{"compound": "hexagonal Sc₂Fe₃Os", "space_group": "No. 194", "method": "r2SCAN", "net magnetic moment [μB/atom]": 1.02}
{"compound": "trigonal MoNbSi", "space_group": "No. 156", "method": "PBEsol", "lowest optical phonon at the zone centre (negative if imaginary) [cm⁻¹]": 111.5}
{"compound": "orthorhombic Ga₃PTe₃", "space_group": "No. 20", "method": "HSE06", "calculated least direct gap [eV]": 0.68, "density [g/cm³]": 5.34}
{"compound": "monoclinic RuPSe", "space_group": "No. 14", "method": "r2SCAN", "density [g/cm³]": 7.04, "energy above competing phases [meV/atom]": -88, "cohesive energy [eV/atom]": 4.77, "observed": "density 7.14 g/cm³ (arsenopyrite type, 298 K, X-ray density)"}
{"compound": "zinc-blende InP", "space_group": "No. 216", "system": "+1.5% isotropic strain within the (001) plane", "method": "RPBE", "remark": "doubtful: the gap is so narrow that the bands may be inverted", "hole mass (harmonic mean over directions) [m_e]": 0.062, "observed": "unstrained InP (F-43m): hole mass 0.6 m_e (300 K)"}
{"compound": "monoclinic Sn", "space_group": "No. 12", "method": "r2SCAN", "density [g/cm³]": 5.77, "cohesive energy [eV/atom]": 3.19, "states at Fermi level [per eV per atom]": 0.163, "observed": "Sn (I41/amd): density 7304 kg/m³, or 7.304 g/cm³ (293 K), cohesive energy 3.13 eV per atom (0 K)"}
{"compound": "LaIr2As2", "space_group": "P4/nmm", "method": "r2SCAN", "density [g/cm³]": 11.97, "energy above competing phases [meV/atom]": 9, "cohesive energy [eV/atom]": 5.68, "states at Fermi level [per eV per atom]": 0.46}
{"compound": "shandite-type Ni3Sn2S2", "space_group": "R-3m", "method": "PBEsol", "lattice constant a [Å]": 5.425, "lattice constant c [Å]": 13.02, "density [g/cm³]": 7.168, "mean distance to the nearest neighbour [Å]": 2.315, "shortest distance from S to its first shell of neighbours [Å]": 2.163, "longest distance from S to its first shell of neighbours [Å]": 2.163, "observed": "a = 5.464, c = 13.196 Å (diffraction), density 6.97 g/cm³ (rhombohedral, calculated from X-ray cell)"}
{"compound": "RbScS2", "space_group": "R-3m", "method": "PBEsol", "calculated smallest direct gap [eV]": 2.451}
{"compound": "olivine-type Mg₂GeSe₄", "method": "HSEsol", "net magnetic moment [μB/atom]": 0.00}
{"compound": "hexagonal Nb₂CP", "space_group": "No. 194", "method": "SevenNet-l3i5 (machine-learned potential)", "volume [Å³/atom]": 13.8}
{"compound": "monoclinic K₅Bi₄", "space_group": "No. 12", "method": "r²SCAN+rVV10", "width of the clear window above the lowest plasmon [eV]": 0.00, "width of the hyperbolic range of photon energy [eV]": 0.19, "chroma C*": 6, "lightness L*": 59, "redness a*": 1, "yellowness b*": -6}
{"compound": "YScIn2N4", "space_group": "I-4m2", "method": "PBEsol", "mean electron effective mass [m_e]": 0.19}
{"compound": "Hf2CP", "space_group": "P63/mmc", "method": "PBEsol", "density [g/cm³]": 11.22, "states at Fermi level [per eV per atom]": 0.44}
{"compound": "B2 CsI", "method": "r²SCAN+rVV10", "density [g/cm³]": 4.62, "energy above competing phases [meV/atom]": -305, "cohesive energy [eV/atom]": 2.92, "observed": "density 4.53 g/cm³, cohesive energy 126.5 kcal/mol"}
{"compound": "hexagonal Zr₄Al₃", "space_group": "No. 191", "method": "r2SCAN", "net magnetic moment [μB/atom]": 0.00}
{"compound": "VBr3", "space_group": "C2/c", "method": "r²SCAN+U+rVV10", "lead of parallel spins over the best other order [meV per magnetic atom]": -37}
{"compound": "rhombohedral perovskite CsGeBr₃", "method": "r2SCAN", "net magnetic moment [μB/atom]": 0.00}
{"compound": "orthorhombic AgNCl", "space_group": "No. 70", "method": "r²SCAN+rVV10", "remark": "without LO-TO splitting", "highest zone-center phonon frequency [cm-1]": 2386}
{"compound": "rhombohedral TlSbPo₂", "space_group": "No. 166", "method": "r²SCAN+rVV10", "volume [Å³/atom]": 35.2}
{"compound": "hexagonal CsLaHg₂Cd₂", "space_group": "No. 194", "method": "r2SCAN", "plasma energy in r2SCAN [eV]": 3.45, "phonon-limited resistivity at 77 K by Ziman's formula in r2SCAN [μΩ cm]": 14.17, "rise of the phonon-limited resistivity with temperature at 300 K in r2SCAN [% per K]": 0.34, "Drude lifetime of the electrons at 300 K in r2SCAN [fs]": 6.7, "ratio of the highest to the lowest resistivity by direction": 6.63, "phonon-limited resistivity at 300 K along the best direction [μΩ cm]": 44.08}
{"compound": "orthorhombic Sr₅Mn₂O₉", "space_group": "No. 44", "method": "r²SCAN+U", "density [g/cm³]": 5.15, "energy above competing phases [meV/atom]": 97}
{"compound": "CdCl2-type CdBr₂", "system": "+2.4% isotropic strain within the (0001) plane", "method": "rev-vdW-DF2", "lowest optical phonon at the zone centre (negative if imaginary) [cm⁻¹]": 75.55, "mean lattice thermal conductivity at 300 K [W/(m K)]": 1.210, "lattice thermal conductivity across the c axis at 300 K [W/(m K)]": 1.517, "lattice thermal conductivity along the c axis at 300 K [W/(m K)]": 0.598, "mean lattice thermal conductivity at 300 K with a single isotope of each element [W/(m K)]": 1.213}
{"compound": "rhombohedral Al₄C₃", "system": "under uniaxial strain of +2.4% in the [0001] direction", "method": "PET-MAD-S 1.6 (machine-learned potential)", "volume [Å³/atom]": 11.7, "observed": "unstrained Al4C3 (R-3m): volume 11.42 Å³/atom (diffraction)"}
{"compound": "Ti4TcSi3", "space_group": "I4/mcm", "method": "r2SCAN", "formation energy [eV/atom]": -0.84}
{"compound": "Fe2Se3", "space_group": "Cmcm", "method": "r2SCAN", "density [g/cm³]": 4.53, "cohesive energy [eV/atom]": 3.69}
{"compound": "monoclinic PtI₂", "space_group": "No. 14", "method": "r²SCAN with spin-orbit coupling", "spin splitting at the valence edge in r2SCAN [meV]": 0.000, "Rashba coefficient of the valence edge in r2SCAN [eV Å]": 0.00, "spin splitting at the conduction edge in r2SCAN [meV]": 0.000, "Rashba coefficient of the conduction edge in r2SCAN [eV Å]": 0.00, "valley splitting of the valence edge in r2SCAN [meV]": 0.000}
{"compound": "AuScSe2", "space_group": "R-3m", "method": "r²SCAN+rVV10", "static dielectric constant": 12.5}
{"compound": "tetragonal BaCu₂S₂", "space_group": "No. 139", "method": "r2SCAN", "formation energy [eV/atom]": -1.13}
{"compound": "orthorhombic GaAl₃Sb₂As₂", "space_group": "No. 38", "system": "As(Al)[0] center (site 2 of 2), simulation box of 32 atoms", "method": "WC", "calculated gap between filled and empty levels [eV]": 0.000}
{"compound": "monoclinic Mg₃Sb₂", "space_group": "No. 12", "method": "PET-OMAD-S (machine-learned potential)", "bulk modulus [GPa]": 45, "observed": "Mg3Sb2 (trigonal CaAl2Si2-type, P-3m1): bulk modulus 38 GPa (300 K, equation of state fit to powder XRD)"}
{"compound": "RbTiCl3", "space_group": "Cmcm", "method": "r²SCAN+U+rVV10", "largest atomic moment [μB]": 1.48, "magnetisation [T]": 0.00, "lead of parallel spins over the best other order [meV per magnetic atom]": -134}